rock-salt CsF (Fm-3m): calculated and measured properties

### Young's modulus
| source | value | notes |
|---|---|---|
| experiment | 25.41 GPa | NaCl structure, polycrystal, 298 K, Voigt-Reuss-Hill average of single-crystal constants, from single-crystal elastic constants |
| r²SCANh | 28.6 GPa | calculated |
| DFT-PBEsol | 28.8 GPa | calculated |
| MS2 | 27.6 GPa | calculated |
| DFT (LDA) | 32.27 GPa | calculated |
| BLYP | 23.9 GPa | calculated |
| DFT-HSE06 | 26.1 GPa | calculated |
| PBE+D3 | 26.5 GPa | calculated |
| DFT-PBE | 24.83 GPa | calculated |
| revPBE+D3 | 23.7 GPa | calculated |
| revTPSS | 24.82 GPa | calculated |
| DFT-r2SCAN | 28.13 GPa | calculated |
| BEEF-vdW | 22.6 GPa | calculated |
| PBE0 | 26.2 GPa | calculated |
| r²SCAN+D4 | 28.6 GPa | calculated |

### Cohesive energy
| source | value | notes |
|---|---|---|
| experiment | 3.6 eV per atom | from formation heats |
| experiment | 171.5 kcal/mol, or 3.718 eV per atom | - |
| experiment | 688 kJ/mol, or 3.57 eV per atom | atomization energy of the solid |
| diffusion Monte Carlo, on the r²SCAN structure | 3.64 eV/atom | calculated |
| AFQMC, on the r²SCAN structure | 3.72 eV/atom | calculated |
| DFT-PBE | 3.57 eV/atom | calculated |
| DFT-r2SCAN | 3.64 eV/atom | calculated |
| r²SCAN+rVV10 | 3.75 eV/atom | calculated |
| diffusion Monte Carlo on cohesion (with LDA's fixed nodes) | 3.67 eV/atom | calculated |
| AFQMC on cohesion (with the RPA's size correction) | 3.72 eV/atom | calculated |

### C12
| source | value | notes |
|---|---|---|
| experiment | 15.4 GPa | rocksalt |
| experiment | 13.8 GPa | NaCl structure, single crystal, 298 K, adiabatic, ultrasonic |
| experiment | 12.45 GPa | 300 K |
| SCAN | 13.55 GPa | calculated |
| PBE0 | 13 GPa | calculated |
| vdW-DF2 | 12.2 GPa | calculated |
| DFT-HSE06 | 13.1 GPa | calculated |
| DFT-PBE | 12.58 GPa | calculated |
| r²SCANh | 13.6 GPa | calculated |
| optB88-vdW | 12.9 GPa | calculated |
| BEEF-vdW | 10.5 GPa | calculated |
| DFT-r2SCAN | 13.35 GPa | calculated |
| DFT (LDA) | 16.96 GPa | calculated |
| vdW-DF3-opt2 | 12.8 GPa | calculated |
| LAK | 15.5 GPa | calculated |
| rev-vdW-DF2 | 12.4 GPa | calculated |
| DFT-PBEsol | 13.88 GPa | calculated |

### Volume
| source | value | notes |
|---|---|---|
| experiment | 27.11 Å³/atom | diffraction |
| r²SCAN, at 300 K with vibrations | 28.04 Å³/atom | calculated |
| revPBE+D3 | 29.11 Å³/atom | calculated |
| DFT-PBEsol | 26.42 Å³/atom | calculated |
| DFT-PBE | 28.52 Å³/atom | calculated |
| PBE+D3 | 28.61 Å³/atom | calculated |
| DFT-HSE06 | 27.99 Å³/atom | calculated |
| DFT (LDA) | 24.53 Å³/atom | calculated |
| DFT-r2SCAN | 27.19 Å³/atom | calculated |
| LAK | 27.06 Å³/atom | calculated |
| BLYP | 30.02 Å³/atom | calculated |
| PET-OMATPES (a learned potential that was trained on r²SCAN), at its own relaxed structure and not DFT's | 27.17 Å³/atom | calculated |
| PBEsol+D3 | 25.84 Å³/atom | calculated |
| PBE0 | 27.9 Å³/atom | calculated |
| B3LYP | 28.97 Å³/atom | calculated |

### Lattice constant a
| source | value | notes |
|---|---|---|
| experiment | 6.02 Å | 293 K |
| experiment | 6.01 Å | rock-salt, 298 K |
| experiment | 6 Å | rock-salt |
| experiment | 6.008 Å | - |
| DFT-PBEsol | 5.957 Å | calculated |
| vdW-DF2 | 6.127 Å | calculated |
| SCAN | 5.986 Å | calculated |
| revPBE+D3 | 6.153 Å | calculated |
| BEEF-vdW | 6.211 Å | calculated |
| DFT (LDA) | 5.812 Å | calculated |
| revPBE | 6.284 Å | calculated |
| DFT-HSE06 | 6.066 Å | calculated |
| DFT-PBE | 6.117 Å | calculated |
| MS2 | 6.02 Å | calculated |
| r²SCAN+D4 | 5.996 Å | calculated |
| PBE0 | 6.066 Å | calculated |
| DFT-r2SCAN | 6.014 Å | calculated |
| HSEsol | 5.944 Å | calculated |

### Shear modulus
| source | value | notes |
|---|---|---|
| experiment | 9.61 GPa | NaCl structure, polycrystal, 298 K, Voigt-Reuss-Hill average of single-crystal constants, from single-crystal elastic constants |
| DFT-PBEsol | 10.95 GPa | calculated |
| r²SCAN0 | 11 GPa | calculated |
| BLYP | 9.26 GPa | calculated |
| PET-OMAD-S (machine-learned potential) | 11.07 GPa | calculated |
| MS2 | 10.5 GPa | calculated |
| AM05 | 9.8 GPa | calculated |
| r²SCAN+D3 | 11 GPa | calculated |
| PBE0 | 10.1 GPa | calculated |
| DFT-r2SCAN | 10.7 GPa | calculated |
| optB88-vdW | 11.1 GPa | calculated |
| DFT-PBE | 9.54 GPa | calculated |
| HSE06+D3 | 11.1 GPa | calculated |
| DFT (LDA) | 12.03 GPa | calculated |
| DFT-HSE06 | 10 GPa | calculated |

### C44
| source | value | notes |
|---|---|---|
| experiment | 8 GPa | rocksalt, 298 K, room-temperature data |
| experiment | 7.58 GPa | rocksalt |
| experiment | 7.03 GPa | NaCl structure |
| experiment | 7.75 GPa | 300 K |
| PBE0 | 8.1 GPa | calculated |
| r²SCAN+rVV10 | 6.6 GPa | calculated |
| DFT (LDA) | 7.04 GPa | calculated |
| DFT-PBEsol | 7.68 GPa | calculated |
| DFT-HSE06 | 8.1 GPa | calculated |
| AM05 | 8.2 GPa | calculated |
| vdW-DF2 | 7.2 GPa | calculated |
| DFT-PBE | 7.96 GPa | calculated |
| vdW-DF-cx | 7.1 GPa | calculated |
| MS2 | 7.7 GPa | calculated |
| r²SCANh | 7.3 GPa | calculated |
| revTPSS | 7.44 GPa | calculated |
| PET-OMat-S+D3(BJ) (machine-learned potential) | 7.66 GPa | calculated |
| DFT-r2SCAN | 7.16 GPa | calculated |

### Entropy at 300 K
| source | value | notes |
|---|---|---|
| experiment | 93 J/(mol K) | standard entropy, 298 K |
| experiment | 92.8 J/(mol K) | standard entropy, 298.15 K, evaluated compilation |
| experiment | 88.28 J/(mol K) | standard entropy, 298 K |
| DFT-PBE | 97.12 J/(K mol CsF) | calculated |
| DFT (LDA) | 87.98 J/(K mol CsF) | calculated |
| PET-OMAD-S (machine-learned potential) | 94.02 J/(K mol CsF) | calculated |
| DFT-PBEsol | 92.56 J/(K mol CsF) | calculated |
| DFT-r2SCAN | 91.2 J/(K mol CsF) | calculated |

### Bulk modulus
| source | value | notes |
|---|---|---|
| experiment | 23.5 GPa | rock-salt |
| experiment | 23.89 GPa | NaCl structure, 298 K, from single-crystal elastic constants |
| experiment | 25 GPa | - |
| r²SCAN+D4 | 26.6 GPa | calculated |
| rev-vdW-DF2 | 25.6 GPa | calculated |
| BLYP | 19 GPa | calculated |
| AM05 | 22.1 GPa | calculated |
| DFT-PBE | 20.93 GPa | calculated |
| MS2 | 24.4 GPa | calculated |
| DFT (LDA) | 34.1 GPa | calculated |
| DFT-r2SCAN | 26 GPa | calculated |
| DFT-HSE06 | 22.2 GPa | calculated |
| PET-MAD, Reuss's bound at 300 K, on a structure that the potential relaxed and DFT didn't | 21.3 GPa | calculated |
| DFT-PBEsol | 25.98 GPa | calculated |
| PET-OMAD-S (machine-learned potential) | 25.85 GPa | calculated |
| PBE0 | 22.3 GPa | calculated |
| r²SCAN0 | 26.9 GPa | calculated |

### Static dielectric constant
| source | value | notes |
|---|---|---|
| experiment | 8.08 | 293 K |
| experiment | 7.27 | 4.2 K |
| experiment | 7.77 | NaCl structure, 200 K |
| experiment | 8.108 | 300 K |
| DFT-r2SCAN | 8.37 | calculated |
| DFT-PBEsol | 9.974 | calculated |
| PBE+D3(BJ) | 9.724 | calculated |
| DFT-PBE | 10.49 | calculated |
| BLYP | 11.3 | calculated |
| revPBE | 15.2 | calculated |
| DFT (LDA) | 8.544 | calculated |
| PBE0 | 10.1 | calculated |
| r²SCAN+D3 | 8.01 | calculated |
| r²SCAN0 | 8.05 | calculated |
| DFT-HSE06 | 10.2 | calculated |
| RPBE | 15.8 | calculated |
| r²SCANh | 8.23 | calculated |
| HSE06+D3 | 8.24 | calculated |